Computed values

[r²SCAN+rVV10] Ba2La4Sb3O2 (space group I4/mmm, tetragonal): bulk modulus K = 56 GPa
[DFT-r2SCAN] SrLaGe2 (space group Pmc2_1, orthorhombic): C11 = 93.0 GPa, C12 = 24.0 GPa, C13 = 36.7 GPa, C22 = 94.0 GPa, C23 = 32.1 GPa, C33 = 105 GPa
[r²SCAN+rVV10 shifted to the HSE06 gap] Al2TeSeCl2 (space group Cm): photon energy hν at the 1 per micron onset of direct absorption = 3.35 eV, calculated optical absorption onset relative to E_g = 0.06 eV, photon energy hν at the 10 per micron onset of direct absorption = 4.76 eV, coefficient of direct absorption for 589 nm light = 0.00 per μm, limiting efficiency of a 0.5-micrometre-thick solar cell based on the direct absorption spectrum = 1.9 %
[DFT-r2SCAN] TiTaCo2Ir2Zn2 (space group P-4m2): modulus of rigidity (G) = 76.1 GPa, Young's modulus (Y) = 204 GPa, Poisson's ratio = 0.34, crystal density = 13 g/cm^3, bulk modulus (K) = 213 GPa, Ranganathan–Ostoja-Starzewski anisotropy index = 2.0
[TPSS] Pt2CuZn (space group P4/mmm, tetragonal): density of electronic states g(E) within roughly 0.2 eV on either side of the Fermi level = 0.454 states/eV per atom, average v_F = 5.838 10⁵ m/s
[DFT-PBEsol] HfGe (space group Pnma, orthorhombic): ΔH_f = -0.73 eV per atom
[DFT-r2SCAN] Sr2HfZn (space group P4/nmm, tetragonal) (remark: the magnetic order is undecided): net magnetic moment μ = 0.02 μB/atom
[DFT-r2SCAN] Hf5Nb (space group P-62m, hexagonal): (ρλ)_max (worst transport axis) = 18.1 ×10⁻¹⁶ Ω m²
[DFT-r2SCAN] Y3N2Cl (space group P6_3/mmc, hexagonal): calculated band gap = 0.00 eV
[GAM] ordered Mg0.75Hg0.25S (space group P-43m, cubic) (remark: without LO-TO splitting): highest phonon wavenumber at q = 0 (without LO–TO splitting) = 315 cm⁻¹
[DFT-PBEsol] ordered In0.2Ga0.4Al0.4Sb (space group I-4m2, tetragonal) (remark: doubtful: the gap is so narrow that the bands may be inverted): electron effective mass = 0.03 m_0
[DFT-r2SCAN] SrAg2AlS4 (space group I222, orthorhombic) (remark: metallic, and in good metals electrons carry most of the heat): B/G = 2.51, P-wave velocity V_P = 4.48 km s⁻¹, transverse sound velocity = 2.29 km s⁻¹, Debye-averaged speed of sound = 2.56 km s⁻¹, T_D = 274 K, amorphous limit of the lattice thermal conductivity = 0.65 W/mK
[DFT-PBEsol] ordered Ga0.75Al0.25P0.25As0.75 (space group Pmm2, orthorhombic), uniaxially strained by +1.5% along [010]: frequency of the lowest Γ-point optical mode (negative values denote imaginary frequencies) = 67.23 cm⁻¹
[DFT-r2SCAN] PbPa2O6 (space group P-3m1, trigonal): ab-plane effective electron mass = 9.1 m_0
[DFT-r2SCAN] ZrNb2Sb (space group Cmcm, orthorhombic): Zr 4d PDOS at E_F (states/eV/Zr atom) = 0.64, Nb 4d PDOS at E_F (states/eV/Nb atom) = 0.62, Sb 5s PDOS at E_F (states/eV/Sb atom) = 0.008, Sb 5p PDOS at E_F (states/eV/Sb atom) = 0.074
[DFT-HSE06] borcarite Ca4Mg[B4O6(OH)6](CO3)2: ε_∞ = 2.66, optical refractive index = 1.63, Δn = 0.065, reflectance R (hν < E_g) = 0.057, electronic part of the polarisability (α_el) = 27.3 Å³ per formula unit
[DFT-r2SCAN] Gd2Au2Sn (space group P4/mbm, tetragonal): normalized volume derivative of the magnetic moment, (V/M)(dM/dV) = 0.03, bulk modulus (K) = 86.7 GPa
[r²SCAN+rVV10] C5H6CdCl3N3O2 (space group C2/c, monoclinic): E_hull = 300 meV/atom, crystal binding energy relative to isolated atoms = 4.31 eV per atom, crystal density = 2.31 g/cm^3
[an estimate of Ce³⁺'s light (PBEsol ΔSCF and a learned potential's force constants, scaled to measurement)] Gd3O(CO3)3(OH) (space group R32, rhombohedral) (remark: in a strongly distorted host): estimated Ce³⁺ 5d→4f emission energy = 3.19 eV
[HSE06+D3] chalcopyrite BeSiAs2 (space group I-42d): calculated band gap = 1.56 eV
[LDA (VWN)] AgIBr2(1 0 0) slab (space group C2/m, monoclinic), 14.7 Å slab (remark: doubtful: it includes the strain energy of another functional's geometry): E_surf = 0.16 J/m²
[r²SCAN+rVV10] Gd3CI3 (space group P21/m): net magnetic moment μ = 0.00 μB/atom
[r²SCAN+D3(BJ)+SOC] ScGa4AlSb6 (space group P3m1, trigonal): hole effective mass (harmonic mean over directions) = 0.141 m_0
[r²SCAN+rVV10 shifted to the HSE06 gap] C14H21BrO3 (space group P2_1, monoclinic): refractive index at 589 nm for light polarized at 41° to a = 1.65, refractive index at 589 nm for light polarized along b = 1.69, refractive index (589 nm, 26° from c) = 1.74
[DFT-r2SCAN] tetragonal LaOCl (space group P4/nmm): length of lattice vector a = 4.119 Å, c lattice constant = 6.947 Å [experiment: a = 4.113, c = 6.871 Å (PbFCl type, X-ray diffraction)]
[DFT-r2SCAN] AgMgGe2O6 (space group C2/c, monoclinic): ΔH_f = -1.67 eV per atom
[DFT-r2SCAN] SrAu3In3 (space group Pmmn, orthorhombic): length of lattice vector a = 4.587 Å, cell length b = 7.822 Å, c lattice constant = 9.168 Å [experiment: a = 4.553 Å (X-ray diffraction, on the paper's own axes)]
[r²SCAN+rVV10] double perovskite Ba2InTaO6(1 0 0) slab (remark: from the mean of two faces 2.0 eV apart): surface electron affinity (semilocal DFT) = 0.47 eV, surface semilocal IP = 5.28 eV
[r²SCAN+rVV10 shifted to the HSE06 gap] C15H11CrNO3 (space group P-1, triclinic): photon energy hν at the 1 per micron onset of direct absorption = 3.85 eV, calculated optical absorption onset relative to E_g = 0.03 eV, photon energy hν at the 10 per micron onset of direct absorption = 3.90 eV, coefficient of direct absorption for 589 nm light = 0.00 per μm, limiting efficiency of a 0.5-micrometre-thick solar cell based on the direct absorption spectrum = 0.2 %
[r²SCAN+rVV10] Pm-3m NiAl(110) on Pmn21 Te2SO7(110): shortest nearest-neighbor distance across the interface = 1.80 Å, interface dipole (ID) = -0.92 eV
[DFT-r2SCAN] BaTa6O16 (space group Amm2), neutral O vacancy, O-rich: formation energy E_f = 5.46 eV
[PBEsol+DMFT] IrRhZn4Si2 (space group P-6m2, hexagonal): long-time d-shell moment in the paramagnet (maximum over sites) = 0.027 μB, maximum instantaneous local moment of a d shell = 1.065 μB, ratio of the quasiparticle effective mass to the band mass = 1.012